First-principles data

Ge6Ta2V (C222) by PBEsol → mean atomic volume 15 Å³ per atom
Ca2ScZrBi4 (P2/m) by r²SCAN+rVV10 → average Bader volume of Ca 15.2 Å3, average Bader volume of Sc 12.9 Å3, average Bader volume of Zr 17.2 Å3, average Bader volume of Bi 44.5 Å3
rock-salt vanadium nitride, N 1s core level, reference: TiN, in space group 225 by r2SCAN → electron binding energy with the Fermi level taken as zero 396.78 eV, ΔBE -0.39 eV, initial-state contribution to the core-level shift -0.14 eV, final-state contribution to the CLS -0.25 eV
MoN2 (molybdenum dinitride) (P6_3/mmc) by r²SCAN+SOC (remark: The undoped crystal's own electrons and holes change the coefficient by 10 μV/K or more up to 10¹⁸ per cm³ at 900 K, and the second set's often at heavier doping and lower temperature too. Those values hang on the gap, and on giving electrons and holes the same relaxation time. r2SCAN usually makes a gap too narrow. HSE06 gives these bands a gap of 1.50 eV) → undoped Seebeck coefficient at 600 K 394 μV/K, undoped Seebeck coefficient at 900 K 231 μV/K
Ba2InRh2 (C2/c) by r2SCAN → intensity reflection coefficient at 450 nm 49 %, intensity reflection coefficient at 550 nm 49 %, intensity reflection coefficient at 633 nm 53 %, intensity reflection coefficient at 650 nm 53 %
CaCdF4 (P4/mmm), 1 + 1 superlattice by HISS → theoretical energy gap 7.5 eV
Ag2CdSiS4 (Pmn21) by optB86b-vdW → theoretical energy gap 1.0 eV [lab value: band gap = 2.56 eV (powder, diffuse reflectance)]
EuPdP (P63/mmc) by r²SCAN+U → average spin moment per Eu atom including induced moments 6.86 μ_B
Ce2CuGe6 (Amm2) by r2SCAN → resistivity–mean free path product along the worst axis 55.6 ×10⁻¹⁶ Ω m², spin polarisation of the current -16 %
CdGe2Tm2 (P4/mbm), conduction electrons by HSE06 → thermoelectric power (TEP) at 300 K with doping of 1e+18 per cubic centimetre 0 μV/K, thermoelectric power (TEP) at 300 K with doping of 1e+19 per cubic centimetre 0 μV/K, thermoelectric power (TEP) at 300 K with doping of 1e+20 per cubic centimetre 0 μV/K, thermoelectric power (TEP) at 300 K with doping of 1e+21 per cubic centimetre 2 μV/K
ordered Ba0.5Sr0.5AlF5 (C2) by HSE06 → conduction-band effective mass 0.55 m0
FeO4Ru(10-1) surface (P2_1/c), 2 O termination above FeRu, from the bulk band edges by r2SCAN → CBM depth below vacuum 6.6 eV
Mo4O15Y2 (P2_1/c) by PBEsol → theoretical minimum vertical gap between the valence and conduction bands 3.41 eV
ZnC2S2O6F6 (zinc triflate) (R-3) by r²SCAN+rVV10 → bulk modulus 20 GPa
Al2In3S6Sb (C2/m) by r2SCAN (remark: without LO-TO splitting) → highest Γ-point phonon frequency 338 cm-1
AlIn2P3 (I-4m2) by HSE06 with spin-orbit coupling where it matters, averaged at 300 K, over all directions → direction-averaged hole mass from HSE06 0.50 m0
Ag2BaS2Se2Sn (C2) by PBEsol → softest optical mode frequency at q = 0 (negative if unstable) 34.56 cm-1
LaMg7Zn5 (Imm2) by r2SCAN → Re(ε) at 633 nm -24, ε_2 at 633 nm 27
C40 chromium disilicide (P6_222), -3.6% uniaxial strain along [0001] by r2SCAN → softest optical mode frequency at q = 0 (negative if unstable) 208.3 cm-1, average κ_L at 300 K 28.29 W/m-K, κ_ph(300 K) perpendicular to the c axis 22.45 W/m-K, phonon thermal conductivity along the c-axis at 300 K 39.97 W/m-K, average κ_L at 300 K (isotopically pure) 29.73 W/m-K [lab value: unstrained CrSi2 (P6222): thermal conductivity = 6.28 W/(m K), thermal conductivity = 10.5 W/(m K) (single crystal, in the basal plane, 300 K, less the electrons' part), thermal conductivity = 14.5 W/(m K) (single crystal, along c, 300 K, less the electrons' part)]
monoclinic hafnium molybdate (C2/c), Cl_O center, site 8f at 0.13 0.46 0.66 by r²SCAN with HSE06 band edges (remark: further charges may be stable) → number of unpaired electrons (q = +1) 0.00, number of unpaired electrons (q = 0) 1
Fe3Rh4Si (I4/mmm) by r2SCAN → optical absorption per unit volume of a small spherical particle in water between 400 and 700 nm 10 μm²/μm³, optical absorption per unit volume of a small spherical particle in water between 700 and 1350 nm 5.1 μm²/μm³
Cu2FeS4Si (Pmn2_1) by r²SCAN and HSE06 → electronic part of the relative permittivity (ε_el) 6.49, ionic part of the relative permittivity 1.67, refr. index 2.55, birefringence δ 0.091, reflectance R (hν < E_g) 0.190, α_e 22.1 Å³ per formula unit
Li3SbO4 (lithium orthoantimonate) (P2/c), Tb_Li center, site 2e at 0 0.07 0.25, in the growth that favours it most by r²SCAN with HSE06 band edges → E_form (E_F at midgap) 0.16 eV
CoLaSb2(001) surface (P4/nmm), 2 Sb termination above La and, on the other side, La termination above Sb by r2SCAN → mean surface energy γ 0.87 J/m2, average tensile surface stress (τ_11 + τ_22)/2 -0.2 N/m
GaMn5Se8(100) surface (F-43m), Ga termination above Mn2Se2 and, on the other side, Mn2Se2 termination above 2 Se by r2SCAN → mean surface energy γ 0.48 J/m2, average tensile surface stress (τ_11 + τ_22)/2 1.4 N/m
Br2Pb3S2 (C2/m) by PBEsol → softest optical mode frequency at q = 0 (negative if unstable) 42.52 cm-1
Sn2As2Te5 (P-3m1), (0001) surface by band alignment in G0W0 (on r²SCAN's bands) → surface G₀W₀ ionization energy (IE) of the lowest-energy facet 5.05 eV, surface EA (G0W0) 4.73 eV
Cs2Np3O12Rb (R-3m) by r2SCAN → heat of formation -2.6 eV per atom
Fe2Gd (Fd-3m) by LDA (remark: not the ground state) → magnetization M 3.2 μB per atom [lab value: net moment = 1.31 μB/atom (at 5 K, by SQUID magnetometry, on a polycrystal)]
AlHf2O3 (P1) by r2SCAN → mean atomic volume 13 Å³ per atom
fluorite-type copper dialuminide, compare: elements by BEEF-vdW → formation energy calculated with the BEEF-vdW functional -0.144 eV per atom, formation energy uncertainty from the BEEF-vdW ensemble 0.133 eV per atom [lab value: CuAl2 (I4/mcm): formation enthalpy = -9.75 kcal/mol, or -0.141 eV/atom (298 K)]
SrMgZn2Ge2 (P-3m1), (11-20) surface, 6.4 Å film by HSE06 → DOS near E_F (about ±0.2 eV) 0.362 states/eV per atom